formula, symmetry, method, result, measured
cubic K2PtBr6, Fm-3m, r2SCAN+rVV10, C11 28.7 GPa; C12 15.6 GPa; C44 12.6 GPa, "C11 21.6 GPa (Brillouin scattering / ultrasonics), C12 12 GPa (Brillouin scattering / ultrasonics), C44 8.5 GPa (Brillouin scattering / ultrasonics)"
CrPd6Cu, "P4/mmm, No. 123", r²SCAN, C11 219 GPa; C12 150 GPa; C13 151 GPa; C33 216 GPa; C44 78.9 GPa; C66 80.2 GPa, -
wurtzstannite CZGeS, -, r²SCAN, C44 31.6 GPa; C55 31.1 GPa; C66 34.9 GPa, -
C34H20CaO8, "P-1, No. 2", r2SCAN+rVV10, C44 17.3 GPa; C55 22.8 GPa; C66 7.3 GPa; C14 -7.0 GPa; C15 15.0 GPa; C16 -3.0 GPa, -
LaNi2Au, Pmma, r²SCAN, C44 36.1 GPa; C55 4.3 GPa; C66 61.8 GPa, -
Cu2ZrTeSeS, "C2/m, No. 12", r²SCAN, C11 88.9 GPa; C12 33.9 GPa; C13 30.4 GPa; C22 107 GPa; C23 29.9 GPa; C33 54.7 GPa, -
La5AgIn4, "P4/mmm, No. 123", r²SCAN, C11 65.5 GPa; C12 34.7 GPa; C13 47.4 GPa; C33 71.5 GPa; C44 33.7 GPa; C66 35.7 GPa, -
LaGaAl2, Cmcm, r²SCAN, C11 94.9 GPa; C12 50.3 GPa; C13 38.6 GPa; C22 108 GPa; C23 35.6 GPa; C33 154 GPa, -
Be(OH)2 (beryllium dihydroxide), "P2_12_12_1, No. 19", r²SCAN, C11 105 GPa; C12 5.3 GPa; C13 40.1 GPa; C22 121 GPa; C23 51.9 GPa; C33 98.7 GPa, -
ScAl3N4, Cm, r²SCAN, C44 81.1 GPa; C55 76.6 GPa; C66 97.7 GPa; C15 -25.8 GPa; C25 -5.7 GPa; C35 -6.2 GPa, -
LaMg11Rh, C2/m, r²SCAN, C46 0.7 GPa, -
C20H18N2O6, "P-1, No. 2", r2SCAN+rVV10, C24 -1.4 GPa; C25 -2.2 GPa; C26 5.1 GPa; C34 -9.2 GPa; C35 -4.2 GPa; C36 6.9 GPa, -
BaMg2Pt2, "I4/mmm, No. 139", r²SCAN, C11 102 GPa; C12 43.1 GPa; C13 57.8 GPa; C33 114 GPa; C44 30.5 GPa; C66 34.4 GPa, -
Sc2MnC2, "C2/m, No. 12", r²SCAN, C44 64.2 GPa; C55 88.5 GPa; C66 77.1 GPa; C15 17.4 GPa; C25 -5.6 GPa; C35 15.7 GPa, -
K3Pr(PO4)2, P21/m, r²SCAN, C44 9.0 GPa; C55 31.1 GPa; C66 24.1 GPa; C15 2.9 GPa; C25 4.4 GPa; C35 1.9 GPa, -
Ba3LaSe4, "Cmmm, No. 65", r2SCAN+rVV10, C11 81.8 GPa; C12 15.3 GPa; C13 48.5 GPa; C22 116 GPa; C23 14.1 GPa; C33 81.6 GPa, -